formula, source, cell volume
"TaCr2 (C15, Fd-3m, 24 atoms per cell)", measured, "337.2 Å³, or 14.05 Å³ per atom"
"Mn2SnO4 (spinel, Fd-3m, 56 atoms per cell, single crystal)", measured, "700.2 Å³, or 12.50 Å³ per atom"
"SmRh (Pm-3m, Z = 1, diffraction)", measured, "41.64 Å³, or 20.82 Å³ per atom"
"TiRuP (ordered Fe2P type, P-62m, 9 atoms per cell)", measured, "122.7 Å³, or 13.64 Å³ per atom"
"TeO2 (P212121, 12 atoms per cell, diffraction)", measured, "182.8 Å³, or 15.23 Å³ per atom"
"C5H3CuN2 (C2/c, 88 atoms per cell, 100 K, diffraction)", measured, "1048 Å³, or 11.91 Å³ per atom"
"BiI3 (BiI3 type, rhombohedral, R-3, 24 atoms per cell, hexagonal axes)", measured, "1007 Å³, or 41.95 Å³ per atom"
"Sr2V2O7 (P41, 88 atoms per cell, diffraction)", measured, "1276 Å³, or 14.50 Å³ per atom"
"CeRhAl4Si2 (tetragonal KCu4S3 type, P4/mmm, 8 atoms per cell, 20 K, neutron powder diffraction)", measured, "142.5 Å³, or 17.81 Å³ per atom"
"PrZn (Pm-3m, 2 atoms per cell, diffraction)", measured, "49.43 Å³, or 24.72 Å³ per atom"
"Ta3B2 (U3Si2 type, P4/mbm, Z = 2)", measured, "125.3 Å³, or 12.53 Å³ per atom"
"CaFe4Sb12 (filled skutterudite, Im-3, Z = 2)", measured, "769.1 Å³, or 22.62 Å³ per atom"
"CaCO3 (P3221, 90 atoms per cell, diffraction)", measured, "1113 Å³, or 12.36 Å³ per atom"
"MgRhSi (orthorhombic TiNiSi-type, Pnma, Z = 4, Pnma setting, powder XRD)", measured, "184 Å³, or 15.33 Å³ per atom"
"Ag (fcc, Fm-3m, 4 atoms per cell)", measured, "66.92 Å³, or 16.73 Å³ per atom"
"RbCa2NaNb4O13 (Dion-Jacobson, P4/mmm, 21 atoms per cell)", measured, "283.6 Å³, or 13.51 Å³ per atom"
"CoS (NiAs type, P63/mmc, Z = 2)", measured, "50.66 Å³, or 12.67 Å³ per atom"
"Sr3Al2Si3O12 (Ia-3d, 160 atoms per cell, diffraction)", measured, "1754 Å³, or 10.96 Å³ per atom"
"PtS (cooperite, tetragonal, P42/mmc, Z = 2)", measured, "73.56 Å³, or 18.39 Å³ per atom"
"Cu (fcc, Fm-3m, 4 atoms per cell, not marked as room temperature, probably low temperature)", measured, "46.77 Å³, or 11.69 Å³ per atom"
"Th3Sb4 (Th3P4 type, I-43d, 28 atoms per cell)", measured, "822.7 Å³, or 29.38 Å³ per atom"
"Nb3Sb (A15, Pm-3n, 8 atoms per cell)", measured, "145.5 Å³, or 18.19 Å³ per atom"
"K2HgO2 (I4/mmm, 10 atoms per cell, diffraction)", measured, "214.7 Å³, or 21.47 Å³ per atom"
"Li2B4O7 (I41cd, 104 atoms per cell, diffraction)", measured, "920.1 Å³, or 8.85 Å³ per atom"